| Element | Ionization potential (eV) |
|---|---|
| gallium (Ga) | 6.00 |
| germanium (Ge) | 7.90 |
| arsenic (As) | 9.79 |
| selenium (Se) | 9.75 |